Calculated properties

r²SCAN+rVV10 predicts that cubic perovskite F<sub>3</sub>NiTl (+2% biaxial strain parallel to (110)) has a maximum local spin moment of 1.745 μ_B. r²SCAN predicts that Ge substituting for Bi in Cs2Sr2AsBi in P4mm (1 in 4) (remark: doubtful) has a maximum local spin moment of 0.487 μ_B. r²SCAN+D3(BJ) gives V8O19N in P1 a maximum local spin moment of 0.627 μ_B. r²SCAN predicts that AgScMnCl6 in P312 (on the lattice of KScMnCl6) has a maximum local spin moment of 4.601 μ_B. r²SCAN+rVV10 predicts that substitutional Mg on the Li site in lithium niobium oxide (LiNb<sub>3</sub>O<sub>8</sub>) in Cm (substitution level 1/4) has a maximum local spin moment of 0.141 μ_B. BEEF-vdW gives silver lead manganese chloride (Ag<sub>2</sub>PbMnCl<sub>6</sub>) in R-3 a maximum local spin moment of 4.482 μ_B. mBEEF gives VTe2 in P-6m2 a maximum local spin moment of 1.383 μ_B. LDA predicts that IrF4 in Fdd2 (remark: doubtful: the smearing may have much effect on the result) has a maximum local spin moment of 0.686 μ_B. LDA+U gives Cl<sub>3</sub>FK<sub>2</sub>V(010) surface in Immm (12.2 Å thin film) (remark: not the ground state) a maximum local spin moment of 2.821 μ_B. GGA-PBEsol predicts that FeB-type BMn in Pnma (all spins aligned parallel) has a maximum local spin moment of 1.793 μ_B, a near-Fermi-level density of states (DOS, window half-width ≈ 0.4 eV) of 0.605 states/eV per atom and a spin polarization near the Fermi level of 27.61 %. HSE predicts that Ba2LaRuO6 in R-3 (-0.8% axial strain in the [1-100] direction) has a maximum local spin moment of 2.195 μ_B, an energy relative to the unstrained structure of -0.081 meV/atom and a stress along the uniaxial loading direction (positive for tension) of -0.083 GPa. Measurements on unstrained Ba2LaRuO6 (P-1) find an ordered moment of 1.96 μB (powder, for Ru, neutron diffraction). HSE gives LaNOV in P4/mmm a maximum local spin moment of 2.574 μ_B. PBEsol+U predicts that a (010)-oriented surface of indium manganese nickel oxide (In<sub>2</sub>MnNiO<sub>6</sub>) in P2<sub>1</sub>/c (10.6 Å thin film) has a maximum local spin moment of 3.034 μ_B. HSE gives strontium manganese fluoride (SrMn<sub>2</sub>F<sub>6</sub>) in P-31m a maximum local spin moment of 4.471 μ_B. MS-PBEl gives a (11-20)-oriented surface of copper lead fluoride (CuPbF<sub>6</sub>) in R-3 (10.8 Å thin film) a maximum local spin moment of 0.789 μ_B. GGA-PBEsol predicts that barium cobalt fluoride (BaCo<sub>2</sub>F<sub>6</sub>) in P-31m (uniaxially strained by +0.8% along [11-20]) has a maximum local spin moment of 2.627 μ_B, an energy relative to the unstrained structure of 0.100 meV/atom and a stress along the uniaxial loading direction (positive for tension) of 0.266 GPa. r²SCAN gives calcium iron oxide (CaFeO<sub>4</sub>) in I-4 (same cell size and shape as CaRuO<sub>4</sub>) a maximum local spin moment of 1.327 μ_B. r²SCAN gives CsNa2Mn2F7 in I4/mmm a maximum local spin moment of 4.590 μ_B. HSE predicts that lithium manganese zirconium selenide (Li<sub>2</sub>MnZrSe<sub>4</sub>) in P2/m (FM state) has a maximum local spin moment of 4.494 μ_B. HSE gives PuIn<sub>2</sub> intermetallic in Cmmm (under biaxial strain of +2.25% in the (100) plane, other dimensions fixed) (remark: not the ground state; doubtful: the result may have an error that comes from the set-up or the analysis) a maximum local spin moment of 5.043 μ_B. PBE+U predicts that GdRh<sub>5</sub>Ga intermetallic in R-3 has a maximum local spin moment of 6.900 μ_B. optB88-vdW predicts that sodium lithium molybdenum fluoride (NaLi<sub>2</sub>MoF<sub>6</sub>) in R-3 (+3% strain along [0001], no Poisson relaxation) has a maximum local spin moment of 2.542 μ_B. LDA gives Ca<sub>2</sub>MnO<sub>6</sub>Sb in C2/m (applied [001]–[010] shear of +1.2%) (remark: not the ground state) a maximum local spin moment of 3.768 μ_B.